Calculated properties

When C12H4F4Cl2O2 (P-1, triclinic) (at 1 GPa) is calculated with r²SCAN+D3(BJ), the min. optical phonon freq. at Γ (imag. as negative) is 40.58 cm-1.
We ran r²SCAN on Co3Ni (P-6m2, hexagonal) (at 8 GPa) and found that its electronic DOS in a window of about ±0.2 eV centered on the Fermi energy is 0.728 states/eV per atom, its Fermi-surface average of v_F is 3.824 10⁵ m/s, its spin polarization near the Fermi level is -66.21 % and its maximum local spin moment is 1.810 μ_B.
When B4Ir5La2 (Fmmm, orthorhombic) is calculated with r²SCAN, the formation energy is -0.8 eV atom⁻¹.
We ran OFR2 on C3HfNTi3 (Amm2, orthorhombic) and found that its electronic DOS in a window of about ±0.2 eV centered on the Fermi energy is 0.227 states/eV per atom.
When Fe2O9RhSr3 (P4/mmm, tetragonal) is calculated with r²SCAN+U, the m(Fe) is 3.58 μ_B and the m(Rh) is 0.86 μ_B.
When VPd3 on top of BAs(001) is calculated with r²SCAN with HSE06 band edges (remark: this method failed its lab check), the electron injection barrier is 1.43 eV and the hole injection barrier is 0.33 eV.
We ran r²SCAN+rVV10 on AgCsMnSe2 (I-4m2, tetragonal) and found that its E_above_hull is 11 meV/atom, its energy of cohesion is 3.50 eV atom⁻¹ and its ρ is 5.57 g/cm^3.
We ran r²SCAN on CuNbO3 (P21/c, monoclinic) and found that its bulk modulus is 185 GPa.
We ran HSE06 on hexagonal Fe3Sn and found that its volume is 15 Å³/atom. Measurements on it find a volume of 13.98 Å³/atom (diffraction).
When C16H14N2O10 (P-1, triclinic) is calculated with r²SCAN+rVV10, the E_above_hull is 209 meV/atom, the energy of cohesion is 5.12 eV atom⁻¹ and the ρ is 1.67 g/cm^3.
We ran r²SCAN with HSE06 band edges on Al on Mg's site in CaMg3(CO3)4 (R32) (in the growth that favours it most) and found that its formation energy with the Fermi level at midgap is 0.91 eV.
We ran PBEsol on NbRu3 (I4/mmm, tetragonal) (-2.4% uniaxial strain along [001]) and found that its volume is 14 Å³/atom.